Formula	Symmetry	Case	Functional	Volume [A^3/atom]	observed
B19 MoIr	-	+2% uniaxial strain parallel to [010]	SevenNet-0 (machine-learned potential)	15.1	unstrained MoIr (Pmma): volume 14.64 Å³/atom (diffraction)
Na2CdSnO4	P2/m	-	r2SCAN	12.5	-
CdCl2-type CdBr2	R-3m	-	PET-OMat-S+D3(BJ) (machine-learned potential)	29.2	-
Al1 Fe3 O6	R3	-	PBE	9.8	-